First-principles data

Formula; Space group; Case; Theory; Remark; Result; experiment
Zr2Mo2CN3; Cmmm; -; hybrid DFT (HSE06); -; computed band gap 0.00 eV; -
CaLa₂Te₄; P2/m; -; r²SCAN+rVV10; -; "electrons per atom (filled shells, La 5d) 1.9; electrons per atom (filled shells, La 4f) 0.2; band centre from the valence band top (filled shells, La 4f) -1.00 eV; electrons per atom (filled shells, Te 5s) 1.8; band centre from the valence band top (filled shells, Te 5s) -10.00 eV; electrons per atom (filled shells, Te 5p) 4.8"; -
3R-MoS2; R3m; -1% uniaxial strain along [1-100]; DFT (LDA); -; volume 16.7 Å³/atom; unstrained MoS2 (R3m): volume = 17.68 Å³/atom (diffraction)
Tl₂FeCl₄; P2₁; -; r²SCAN+U+rVV10; -; "electron density of states mass 16 m_e; effective density of conduction states at 300 K 1.5e+21 per cm³; distance to the next conduction band of its spin 0.17 eV; hole mass 12 m_e; hole density of states mass 10 m_e; effective density of valence states at 300 K 8.2e+20 per cm³"; -
BaPd₂As₂; P4/nmm; -; DFT (r2SCAN); -; "permittivity at 633 nm (ε1) -5.1; permittivity at 633 nm (ε2) 7.4"; -
Ca2Ge; Pnma; at 300 K; DFT (r2SCAN); -; "median free path (heat carriers) 11 nm; median speed (heat carriers) 2.3 km/s; median lifetime (heat carriers) 4.6 ps"; -
Ir₂Te; P6₃/mmc; in the Pt₂Te lattice; DFT (LDA); -; computed band gap 0.00 eV; -
zinc-blende InP; F4̄3m; hafnium atom occupying an indium lattice site, at the chemical potential limit most favorable to the defect; r²SCAN+rVV10 with HSE06 band edges; -; formation energy with Fermi level in mid gap 1.58 eV; -
CuZn2GaS4; I-42m; Ga vacancy; hybrid DFT (HSE06); -; "transition level above valence band (0/-1) 1.05 eV; transition level below conduction band (0/-1) 1.58 eV; transition level above valence band (-1/-2) 1.13 eV; transition level below conduction band (-1/-2) 1.50 eV; transition level above valence band (-2/-3) 1.59 eV; transition level below conduction band (-2/-3) 1.04 eV"; -
C₇H₅CdN₃S₂; P2₁/c; -; r²SCAN+rVV10; -; bulk modulus 16 GPa; -
LaPd₂O₄; I4₁/a; -; DFT (r2SCAN); -; "mean Bader charge (La) 2.20 e; mean Bader charge (Pd) 1.02 e; mean Bader charge (O) -1.06 e"; -
TiCuGa; P-6m2; -; DFT (r2SCAN); -; "quadrupole coupling size (Cu) 12.6 MHz; highest NQR line (Cu) 6.28 MHz; field gradient Vzz (Ga) 8.58 ×10²¹ V/m²; field gradient's asymmetry (Ga) 0.01; quadrupole coupling size (Ga) 35.5 MHz; highest NQR line (Ga) 17.7 MHz"; -
AgPb₂Br₅; C2/c; -; r²SCAN+rVV10; -; bulk modulus 36 GPa; -
V₈Cr₂Ir; C2/m; -; DFT (r2SCAN); -; "states at Fermi level with spin-orbit coupling 0.84 per eV per atom; cohesive energy with spin-orbit coupling 4.79 eV/atom"; -
CaLa₅S₆; C2/m; -; r²SCAN+rVV10; -; "interband ε2 (0.5 eV) 46; interband ε2 (0.75 eV) 10; interband ε2 (1 eV) 4.2; interband ε2 (1.25 eV) 2.4; interband ε2 (1.5 eV) 1.7; interband ε2 (2 eV) 1.5"; -
Tl2HgTeSe; P21/m; -; r²SCAN+rVV10; -; "computed least direct gap 0.70 eV; computed band gap with spin-orbit coupling 0.52 eV"; -
Sr₄O₂SBr₂; C2/m; -; DFT (PBEsol); -; elastic Debye temperature 171.0 K; -
Hf₂RuGa₃; P6₃/mmc; -; DFT (r2SCAN); -; volume 16.3 Å³/atom; -
epsilon-InSe; P6̄m2; strained +3.38% in shear between [11̄00] and [0001]; DD-RSH-CAM; -; computed smallest direct gap 1.492 eV; unstrained InSe (P-6m2): band gap = 1.31 eV (4 K, near-band-edge photoluminescence peak)
CaMg₂S₃; P3̄m1; -; PBEsol+D3; -; computed band gap 2.68 eV; -
ZrO2; Pca21; Co on Zr's site; r²SCAN with HSE06 band edges; -; "transition level above valence band (+2/+1) 0.89 eV; transition level below conduction band (+2/+1) 4.61 eV; transition level above valence band (+1/0) 1.19 eV; transition level below conduction band (+1/0) 4.30 eV"; -
RbPbF₃; R3c; (112̄0) face; r²SCAN+rVV10; -; surface energy 0.28 J/m2; -
Ag₂TeS₃; Cc; interstitial hydrogen atom, at the chemical potential limit most favorable to the defect; r²SCAN with HSE06 band edges; further charges may be stable; formation energy with Fermi level in mid gap 1.19 eV; -
Fe₂P₂O₇; P2₁/c; -; r²SCAN+U; without LO-TO splitting; highest zone-center phonon 1181 cm-1; -
Au₂AgZn; P4/mmm; under an applied pressure of 4 GPa; DFT (PBEsol); -; lowest optical phonon at the zone centre (negative if imaginary) 68.57 cm⁻¹; -
Sc₆Rh₇Ga₁₆; Fm3̄m; -; DFT (r2SCAN); -; "field gradient Vzz (Sc) 3.72 ×10²¹ V/m²; field gradient's asymmetry (Sc) 0.00; quadrupole coupling size (Sc) 19.8 MHz; highest NQR line (Sc) 4.24 MHz"; -
Cd₂TeSe; P4̄m2; selenium interstitial, at the chemical potential limit most favorable to the defect; r²SCAN+rVV10 with HSE06 band edges; -; formation energy with Fermi level in mid gap 1.51 eV; -
Ho₂NiSi; Amm2; spin-orbit: if heavy; r²SCAN with the coupling to phonons; -; Sommerfeld coefficient γ in r2SCAN, with any correction for spin-orbit coupling 7.00 mJ/(mol K²); -
Ba₃LaRh₂O₉; P3̄m1; -; DFT (r2SCAN); -; mean spins with what they induce (Rh) 1.49 μB; -
Sr₂Pt₃Zn₄Sn; P4̄m2; -; DFT (r2SCAN); -; states at the Fermi level 0.30 per eV per atom; -
ZrZnSi; Pnma; -; DFT (r2SCAN); -; "field gradient Vzz (Zr) -3.39 ×10²¹ V/m²; field gradient's asymmetry (Zr) 0.19; quadrupole coupling size (Zr) 14.4 MHz; highest NQR line (Zr) 4.29 MHz; field gradient Vzz (Zn) 2.80 ×10²¹ V/m²; field gradient's asymmetry (Zn) 0.30"; -
Li₄Cr₃Sn₂V₃O₁₆; P1; -; r²SCAN+U shifted to the HSE06 gap; -; "computed onset above band gap 0.10 eV; onset of direct absorption at 10 per μm 2.44 eV; direct absorption at 589 nm 0.00 per μm; efficiency of an ideal solar cell 0.5 μm thick by direct absorption 14.9 %"; -